Simulation summary

HSE06 run on tetragonal Ca2AuGaSe4 (space group I-42m, no. 121) finished: calculated band gap = 1.59 eV
HSE06 run on rhombohedral NaGdSe2 (space group R-3m, no. 166), (0001)-plane biaxial strain: -0.8% finished: calculated band gap = 2.31 eV
r2SCAN run on orthorhombic Na4LiCuF8 (space group Cmmm, no. 65) finished: calculated band gap = 2.08 eV
HSE06 run on Be2BrCl3 (space group Cm) finished: calculated band gap = 7.34 eV
r2SCAN run on hexagonal ThB2C (space group P6/mmm, no. 191), spin-paired calculation finished: calculated band gap = 0.00 eV
HSE06 run on monoclinic Ca3NbO6 (space group P21/c, no. 14) finished: calculated band gap = 0.16 eV
HSE03+SOC run on hexagonal SrAuAs (space group P-6m2, no. 187), (0001)-plane biaxial strain: -2.4% finished: calculated band gap = 0.00 eV
HSE06 run on trigonal CsPrMgCd2S5 (space group P3m1, no. 156) (remark: 4f levels left out) finished: calculated band gap = 2.99 eV
vdW-DF-cx run on LaFI2, 2D slab, parallel bilayer, I-on-I stacking finished: calculated band gap = 2.60 eV
OFR2 run on cubic germanium selenide, pressurized to 2 GPa finished: calculated band gap = 0.00 eV [experimental value: GeSe (Pnma) at ambient pressure: band gap 1.13 eV (single crystal, room-temperature absorption)]
HSE06 run on orthorhombic Ba5P4 (space group Cmce, no. 64), (001)-plane biaxial strain: +3% finished: calculated band gap = 1.59 eV
LDA run on tetragonal CdZn3O4 (space group P-4m2, no. 115) finished: calculated band gap = 0.25 eV [experimental value: CdZn3O4 (alloy, P63mc): band gap 2.46 eV (film, near-band-edge luminescence)]